DFT results

Compound & Space group & System & Functional & Result & expt. \\
\hline
Sr-Ga compound SrGa$_4$ & I4/mmm & - & PBEsol & density of states within about 0.2 eV of the Fermi energy 0.215 states/eV per atom & - \\
Pt (platinum) & - & at a pressure of 3 GPa & PBE & density of states within about 0.2 eV of the Fermi energy 1.862 states/eV per atom; mean Fermi speed 4.160 10⁵ m/s; Drude plasma energy ħω_p averaged over directions 8.622 eV; ρ$_{0λ}$ averaged over transport directions 3.550 10⁻¹⁶ Ω m² & Pt (Fm-3m) at ambient pressure: plasma energy = 5.15 eV (Drude fit by eye to infrared optical constants) \\
WGeC$_2$ & P$\bar{4}$m2 & - & WC & density of states within about 0.2 eV of the Fermi energy 0.484 states/eV per atom; mean Fermi speed 5.479 10⁵ m/s & - \\
Li-Cu compound LiCu$_2$ & P6/mmm & - & r2SCAN & density of states within about 0.2 eV of the Fermi energy 0.266 states/eV per atom; mean Fermi speed 10.39 10⁵ m/s; modulus of rigidity (Hill average) 23.14 GPa; E$_{Hill}$ 63.71 GPa; elastic tensor component C$_{11}$ 155.4 GPa; elastic tensor component C$_{12}$ 75.89 GPa & - \\